Q: What does DFT-r2SCAN give for MnZrS3 [P2_1/m, no. 11] (at 300 K)?
A: The frequency below which heat is carried in 100 nm grains (50%) is 81 cm-1 and the frequency below which heat is carried in 100 nm grains (90%) is 200 cm-1.

Task: estimate the r²SCAN+rVV10 result for C14H12O5S [P-1].
Answer: volume 9.8 Å³ per atom

Q: What does DFT-r2SCAN give for Mg6AgIn2 [P-62m, no. 189]?
A: The shear modulus is 21.3 GPa, the Young's modulus is 55.7 GPa, the Poisson ratio is 0.31, the density is 4.13 g/cm³, the hydrostatic bulk modulus is 47.9 GPa and the universal anisotropy index is 0.71.

Q: What does DFT-HSE06 give for SrFeIrO6 [P312, no. 149]?
A: The theoretical least direct gap is 1.36 eV.

Task: estimate the r²SCAN shifted to the HSE06 gap result for RbH3As4O12 [P1, no. 1].
Answer: refractive index at long wavelengths 1.68, electronic permittivity 2.81, refractive index at 589 nm 1.70, birefringence at long wavelengths 0.033, birefringence at 589 nm 0.032 and Abbe number 52

Task: estimate the r²SCAN+rVV10 result for Cs3Sr2Br5Cl2 [I4/mmm, no. 139].
Answer: nearest neighbours (Sr–Cl) 2.79 Å, nearest neighbours (Sr–Br) 2.95 Å, nearest neighbours (Cs–Cl) 3.34 Å and nearest neighbours (Cs–Br) 3.83 Å

Q: What does r²SCAN+rVV10 give for AuGe3Te4 [Imm2, no. 44]?
A: The permittivity at 633 nm (ε1) is -25 and the permittivity at 633 nm (ε2) is 39.

Task: estimate the r²SCAN+rVV10 result for the Na4CdO3(010) surface [Cc, no. 9].
Answer: surface energy 0.78 J/m²

Q: What does r²SCAN+rVV10 give for La3SnTe2 [Immm, no. 71]?
A: The resistivity times mean free path along worst axis is 33.3 ×10⁻¹⁶ Ω m².

Task: estimate the r²SCAN+rVV10 result for MgSi2Se5 [P1, no. 1].
Answer: density 3.87 g/cm³, energy above competing phases 32 meV/atom and cohesive energy 3.85 eV/atom

Task: estimate the r²SCAN+rVV10 result for C11H13BrO3 [C2, no. 5].
Answer: nearest neighbours (H–O) 0.98 Å, nearest neighbours (C–H) 1.08 Å, nearest neighbours (C–O) 1.22 Å, nearest neighbours (C–C) 1.39 Å and nearest neighbours (C–Br) 1.91 Å

Q: What does r²SCAN+rVV10 give for C24H30N2O6 [P1, no. 1]?
A: The electron mass (along a) is 2.7 m_e.

Task: estimate the DFT-r2SCAN result for V2CoPt2 [C2/m, no. 12].
Answer: states at the Fermi level per eV per atom of its element (V 3d) 1.01, states at the Fermi level per eV per atom of its element (Co 3d) 0.52 and states at the Fermi level per eV per atom of its element (Pt 5d) 0.25

Q: What does DFT-r2SCAN give for Sr2Ir3Zn2 [C2/m, no. 12]?
A: The electrons per atom (filled shells, Ir 5d) is 8.3, the band centre from the Fermi level (filled shells, Ir 5d) is -2.74 eV, the electrons per atom (filled shells, Zn 3d) is 10 and the band centre from the Fermi level (filled shells, Zn 3d) is -7.22 eV.

Task: estimate the DFT-PBEsol result for a substitutional Si impurity at the Ge site (3-fold site) in UFeGe [P2_1/m, no. 11] (1 in 8).
Answer: lattice constant a 6.675 Å, lattice constant b 4.345 Å, lattice constant c 6.818 Å, mean distance from the doped site to its 3 nearest neighbours 2.430 Å and change in volume per atom -0.622 %

Q: What does DFT-r2SCAN give for YF3 (yttrium trifluoride) [P-3c1, no. 165]?
A: The volume is 11.5 Å³ per atom.
In experiments on YF3 (Pnma), the volume is 11.95 Å³/atom (diffraction).